compound; symmetry; case; experiment; theory; volume [Å³/atom]
body-centered cubic molybdenum; -; pressure: 7.5 GPa; Mo (Im-3m) at ambient pressure: volume = 15.58 Å³/atom (diffraction); DFT-LDA; 14.8
AcLaF6; Fm-3m, no. 225; -; -; r2SCAN meta-GGA; 12.9
Zr2Ni; I4/mcm; -; volume = 18.32 Å³/atom (diffraction); r2SCAN meta-GGA; 18.3
GaHf2; I4/mcm, no. 140; -; volume = 19.74 Å³/atom (diffraction); PET-OMAD-S (machine-learned potential); 19.1
LiVF3; R32; -; -; r2SCAN meta-GGA; 10.6
Ag6Lu7F27; P-6, no. 174; -; -; HSE06 hybrid DFT; 12.8
SnMgLi2Se4; Pmn2_1, no. 31; -; -; r2SCAN+rVV10; 25.4
TiBeRb2O4; C222_1, no. 20; -; -; r2SCAN meta-GGA; 15.3